r2SCAN, from the Fermi surface gives the barium iridium oxide Ba4Ir6O19 (I23) a ⟨ωp⟩ of 0.91 eV. r2SCAN, from the Fermi surface gives Ni6ZnSb (P-6m2) a ⟨ωp⟩ of 2.82 eV. r2SCAN, from the Fermi surface predicts that the tantalum aluminum germanide Ta5AlGe2 (I4/mcm) has a ⟨ωp⟩ of 2.37 eV. r2SCAN, from the Fermi surface predicts that ScHf2Sn (Cmcm) has a ⟨ωp⟩ of 2.90 eV. r2SCAN, from the Fermi surface predicts that intermetallic Co7Ni3 (Amm2) has a ⟨ωp⟩ of 6.58 eV. r2SCAN, from the Fermi surface predicts that WAl (P4/nmm) has a ⟨ωp⟩ of 4.57 eV. r2SCAN, from the Fermi surface predicts that CaF2-type NiSi2 has a ⟨ωp⟩ of 5.46 eV. When it is measured, the plasma energy is 4.6 eV (Drude fit to optical constants). r2SCAN, from the Fermi surface predicts that Co3Nb2Si Laves phase has a ⟨ωp⟩ of 2.41 eV. r2SCAN, from the Fermi surface predicts that DyCuPb (P63mc) has a ⟨ωp⟩ of 2.03 eV. r2SCAN+rVV10, from the Fermi surface predicts that the calcium silver germanide CaAg6Ge2 (P4/mmm) has a ⟨ωp⟩ of 5.53 eV. r2SCAN+rVV10, from the Fermi surface gives the indium gallium telluride In3GaTe4 (I-42m) a ⟨ωp⟩ of 0.45 eV. r2SCAN, from the Fermi surface gives hexagonal FeGe a ⟨ωp⟩ of 2.79 eV.